CuMg₁₄NiO₁₆ (No. 47) | r2SCAN+U | C11 309 GPa | C12 106 GPa | C13 102 GPa | C22 322 GPa | C23 98.6 GPa | C33 286 GPa
SmPtSn (No. 189) | Meep, on r2SCAN | WGP extinction ratio at 193 nm 17.1 dB | pass-axis transmittance of the wire grid at 193 nm 29 %
Pb2CdSn2S5 (R-3m), +1% biaxial strain in the (0001) plane | HSE06 | theoretical lowest direct bandgap 0.656 eV | E_strain 1.211 meV atom⁻¹ | average of the two in-plane principal stresses (tension taken as positive) 0.927 GPa
KBrCl₂ (No. 166) | GGA-PBEsol | wavenumber of the lowest-lying optical phonon at the Brillouin zone centre (negative if imaginary) 77.47 cm-1 | average high-frequency dielectric constant 2.624 | polarization-averaged long-wavelength refractive index 1.620 | Δn (n_e − n_o) 0.568
dicalcium hexaborate (Ca₂B₆O₁₁) (No. 14), oxygen-site nitrogen, site 4e at 0.11 0.64 0.03 | r2SCAN with HSE06 band edges | full width at half maximum of the emission band at room temperature for electron capture at charge 0 0.92 eV
molybdenum triboride (MoB₃) (No. 166) | r²SCAN | resistivity temperature coefficient α at room temperature 0.54 % per K | volume resistivity at 77 K 0.91 micro-ohm cm | 8 nm wire resistivity at room temperature along the best of three axes 55 micro-ohm cm | current-weighted carrier mean free path ℓ (300 K) 18 nm | τ_Drude (300 K) 28 fs | Wiedemann–Franz estimate of κ_e at room temperature 38 W m-1 K-1
Na₂CuAlF₇ (No. 74) | r2SCAN shifted to the HSE06 gap | RI (long-wavelength limit) 1.38 | high-frequency dielectric constant 1.89 | refractive index n (λ = 589 nm) 1.38 | Δn(λ → ∞) 0.029 | birefringence at 589 nm 0.031 | V_d 77
Pt2PdGe4 (R-3m), (11-20) surface, 6.0 Å film | r²SCAN | electron work function 4.7 eV
MnSbTe₄ (No. 12) | r2SCAN+rVV10 | E_form -0.2 eV atom⁻¹
TaMo₂Se₆ (No. 8), -2.4% biaxial strain in the (001) plane | rev-vdW-DF2 | D(E) averaged from about 0.2 eV below to about 0.2 eV above E_F 0.472 states/eV per atom | E_strain 16.12 meV atom⁻¹ | average of the two in-plane principal stresses (tension taken as positive) -5.237 GPa
CuIn₃P₂S₂ (No. 115) | HSE06 | theoretical band gap E_g 1.0 eV
lanthanum oxytelluride (La₂O₂Te) (No. 139), tellurium monovacancy, in the growth that favours it most | r2SCAN with HSE06 band edges (remark: further charges may be stable) | E_form at the VBM (q = +2) -3.73 eV | E_form at the VBM (q = +1) -2.11 eV | E_form at the VBM (q = 0) 0.06 eV
Ba₃SrMg₂Te₂O₁₂ (No. 160) | r²SCAN | static ε_r 16
Ta₃NbC₂N₂ (No. 187) | GGA-PBEsol (remark: without LO-TO splitting) | highest phonon wavenumber at q = 0 (without LO–TO splitting) 690 cm-1
Ag2InBS4 (I-4), (101) surface, ending in S over B, S and In, from the bulk band edges | HSE06 | surface electron affinity 4.3 eV
A15 Ta3Ge (Pm-3n) | GGA-PBEsol | E_form -0.2 eV atom⁻¹
TaFe₄Ir (No. 216) | r²SCAN | normalized volume derivative of the magnetic moment, (V/M)(dM/dV) 1.18 | bulk modulus 201 GPa
GaAl2N3 (P-3m1), at 4 GPa | MS-PBEl | cell volume per atom 9 Å³ per atom
barium dioxide (BaO₂) (No. 15), p-type carriers | HSE06 with spin–orbit coupling | (PF/τ)_max (300 K) 30 ×10¹⁰ W/(m K² s) | (PF/τ)_max (600 K) 60 ×10¹⁰ W/(m K² s) | (PF/τ)_max (900 K) 74 ×10¹⁰ W/(m K² s)
InGa₃O₆ (No. 8) | r²SCAN | Froehlich coupling parameter of the electron polaron 1.49 | binding energy of the electron polaron 86 meV | electron polaron mass 0.33 m_0 | hole polaron coupling constant (Froehlich alpha) 5.53 | average LO phonon energy 57 meV
ZrTiSi (No. 129) | GGA-PBEsol | D(E) averaged from about 0.2 eV below to about 0.2 eV above E_F 0.849 states/eV per atom | polycrystalline shear modulus in the Voigt-Reuss-Hill approximation 67.50 GPa | Hill Young's modulus E_H 174.8 GPa | directionally averaged bare plasma frequency 3.717 eV | in-plane Drude plasma frequency 4.089 eV | intraband plasma frequency ω_p (E ∥ c) 2.831 eV
Nb₃Mn (No. 71) | r²SCAN | resistivity–mean free path product along the worst axis 15.0 ×10⁻¹⁶ Ω m²
KAlSe₂ (No. 5) | GGA-PBEsol | wavenumber of the lowest-lying optical phonon at the Brillouin zone centre (negative if imaginary) 28.78 cm-1 | average high-frequency dielectric constant 3.642 | polarization-averaged long-wavelength refractive index 1.908
C₆H₆N₂O₄S (No. 4) | r2SCAN+rVV10 | cell volume per atom 10 Å³ per atom [observed: volume 10.79 Å³/atom (273 K, diffraction)]
Gd₃Zn₁₁ (011) surface (No. 71), terminated by Zn over Zn and Zn and, on the other side, terminated by Zn over Zn and GdZn | r²SCAN | mean surface energy γ 1.23 J/m2 | mean direction-averaged surface stress (tensile positive) 0.5 N/m
CaCo₃Si₄O₁₂ (No. 1) | r2SCAN+U | electron density-of-states effective mass 14 m_0 | effective DOS N_c (T = 300 K) 1.3e+21 per cm³ | gap to the next-higher conduction band in the same spin channel 0.53 eV | hole DOS mass m_dh 19 m_0 | N_V (300 K) 2.1e+21 per cm³ | energy offset ΔE to the next same-spin valence band 0.08 eV
Ag2CuAlF6 (C2/m) | r2SCAN shifted to the HSE06 gap | refractive index at 589 nm normal to the bc plane 1.68 | index of refraction along b at a wavelength of 589 nm 1.79 | c-axis refractive index at 589 nm 2.02
Cs₂CaSe₂ (No. 72) | LMBJ | directionally averaged hole effective mass (harmonic mean) 1.536 m_0
La2CuO2 (I4/mmm) | mBEEF | cell volume per atom 21 Å³ per atom
Ba4Pt2In3 (C2/m) | r²SCAN | electron occupation of the 5p subshell per barium atom 6.0 | occupied Ba 5p band centre relative to E_F -14.20 eV | electron occupation of the 5d subshell per platinum atom 9.2 | occupied Pt 5d band centre relative to E_F -2.96 eV | electron occupation of the 5s subshell per indium atom 1.5 | occupied In 5s band centre relative to E_F -5.29 eV
CaNi3ZnAl (P2/m), -1.5% uniaxial strain along [100] | GGA-PBEsol | wavenumber of the lowest-lying optical phonon at the Brillouin zone centre (negative if imaginary) 117.5 cm-1
NaRaCuF₆ (No. 149) | r²SCAN | Cu–F nearest-neighbor distance 1.90 Å | Na–F nearest-neighbor distance 2.25 Å | Ra–F nearest-neighbor distance 2.68 Å